Simulation summary

Tl$_{2}$ZrF$_{6}$ (Fm$\bar{3}$m) by r2SCAN+rVV10 => ρ$_{calc}$ 6.37 g cm⁻³, atomisation energy per atom 4.87 eV per atom
Sr$_{4}$NiGe$_{3}$O$_{12}$ (C2/m), non-spin-polarized by r2SCAN => ρ$_{calc}$ 5.90 g cm⁻³, atomisation energy per atom 5.21 eV per atom
Sr$_{2}$(CO$_{3}$)(SeO$_{3}$) (Pm) by r2SCAN => ρ$_{calc}$ 4.23 g cm⁻³, formation energy with respect to competing phases 19 meV atom⁻¹, atomisation energy per atom 5.32 eV per atom
HfIrSb (Pnma) by rev-vdW-DF2 => ρ$_{calc}$ 13.85 g cm⁻³, formation energy with respect to competing phases 286 meV atom⁻¹, electronic DOS g(E$_{F}$) 0.44 per eV per atom
Mg$_{3}$Pt$_{5}$O$_{8}$ (P$\bar{4}$m2) by r2SCAN => ρ$_{calc}$ 10.41 g cm⁻³, formation energy with respect to competing phases 249 meV atom⁻¹, atomisation energy per atom 4.72 eV per atom, electronic DOS g(E$_{F}$) 0.09 per eV per atom
RbTlO$_{2}$ (R$\bar{3}$m) by r2SCAN+rVV10 => ρ$_{calc}$ 8.08 g cm⁻³, formation energy with respect to competing phases -84 meV atom⁻¹, atomisation energy per atom 3.41 eV per atom
LiMnAs (P4/nmm) by r2SCAN => ρ$_{calc}$ 4.35 g cm⁻³, formation energy with respect to competing phases 6 meV atom⁻¹, atomisation energy per atom 3.27 eV per atom; vs experimental value: density 4.02 g/cm³ (LiMnP type, measured density)
rocksalt tantalum carbide (Fm$\bar{3}$m) by PBEsol => ρ$_{calc}$ 14.64 g cm⁻³, mean distance to the closest neighbouring atom 2.220 angstrom, lattice parameter along the a axis 4.440 angstrom, average Ta-site bond length (6 nearest neighbors) 2.220 angstrom; vs experimental value: density 14.65 g/cm³ (cubic, single crystal, 298 K), a = 4.453 Å (polycrystal, X-ray diffraction)
KZnP (P$\bar{6}$m2) by r2SCAN+rVV10 => ρ$_{calc}$ 3.14 g cm⁻³, formation energy with respect to competing phases 8 meV atom⁻¹, atomisation energy per atom 2.62 eV per atom
NiTi$_{2}$Te$_{4}$ (C2/m) by r2SCAN+rVV10 => ρ$_{calc}$ 6.92 g cm⁻³, formation energy with respect to competing phases 76 meV atom⁻¹, atomisation energy per atom 4.20 eV per atom, electronic DOS g(E$_{F}$) 0.44 per eV per atom
thallium antimonide (Pm$\bar{3}$m) by r2SCAN+rVV10 => ρ$_{calc}$ 9.57 g cm⁻³, formation energy with respect to competing phases 215 meV atom⁻¹, atomisation energy per atom 2.38 eV per atom, electronic DOS g(E$_{F}$) 0.54 per eV per atom
RhTe$_{6}$Cl$_{3}$ (R$\bar{3}$c) by r2SCAN+D4 => ρ$_{calc}$ 5.51 g cm⁻³
FeTiS (F$\bar{4}$3m) by r2SCAN => ρ$_{calc}$ 5.78 g cm⁻³, formation energy with respect to competing phases 478 meV atom⁻¹, atomisation energy per atom 4.72 eV per atom
CsRbAuF (Cmcm) by r2SCAN+rVV10 => ρ$_{calc}$ 5.68 g cm⁻³, atomisation energy per atom 3.14 eV per atom
RbAlGe2Te6 (P1) by r2SCAN+rVV10 => ρ$_{calc}$ 4.87 g cm⁻³, formation energy with respect to competing phases -14 meV atom⁻¹, atomisation energy per atom 3.19 eV per atom
PdTl (Pm$\bar{3}$m) by r2SCAN => ρ$_{calc}$ 13.54 g cm⁻³, atomisation energy per atom 3.24 eV per atom, electronic DOS g(E$_{F}$) 0.30 per eV per atom
La$_{2}$Co$_{2}$I (P6$_{3}$/mmc) by r2SCAN+rVV10 => ρ$_{calc}$ 6.68 g cm⁻³, formation energy with respect to competing phases -56 meV atom⁻¹, atomisation energy per atom 4.58 eV per atom, electronic DOS g(E$_{F}$) 0.61 per eV per atom
KAg$_{2}$F$_{7}$ (C2/c) by r2SCAN => ρ$_{calc}$ 4.31 g cm⁻³, formation energy with respect to competing phases 15 meV atom⁻¹, atomisation energy per atom 2.88 eV per atom
Y$_{3}$Rh$_{2}$ (R$\bar{3}$) by r2SCAN+rVV10 => ρ$_{calc}$ 6.81 g cm⁻³, formation energy with respect to competing phases 10 meV atom⁻¹, atomisation energy per atom 5.67 eV per atom, electronic DOS g(E$_{F}$) 0.61 per eV per atom
cerium hexaboride (Pm$\bar{3}$m), non-spin-polarized by PBE => ρ$_{calc}$ 4.89 g cm⁻³, atomisation energy per atom 6.49 eV per atom, electronic DOS g(E$_{F}$) 0.88 per eV per atom; vs experimental value: CeB6 (cubic, Pm-3m): density 4.8 g/cm³
Nd$_{2}$Zn$_{4}$Sb$_{2}$As$_{3}$ (R$\bar{3}$m) by r2SCAN => ρ$_{calc}$ 6.23 g cm⁻³, electronic DOS g(E$_{F}$) 0.179 per eV per atom
TiWO$_{2}$(PO$_{4}$)$_{2}$ (P4/n) by r2SCAN+rVV10 => ρ$_{calc}$ 4.79 g cm⁻³, formation energy with respect to competing phases 8 meV atom⁻¹, atomisation energy per atom 6.10 eV per atom
MgVO3 (R3c) by r2SCAN => ρ$_{calc}$ 4.19 g cm⁻³, atomisation energy per atom 5.74 eV per atom, electronic DOS g(E$_{F}$) 0.239 per eV per atom
rocksalt yttrium monosulfide (Fm$\bar{3}$m) by r2SCAN => ρ$_{calc}$ 4.76 g cm⁻³, formation energy with respect to competing phases -28 meV atom⁻¹, atomisation energy per atom 5.80 eV per atom, electronic DOS g(E$_{F}$) 0.45 per eV per atom; vs experimental value: density 4.92 g/cm³ (cubic)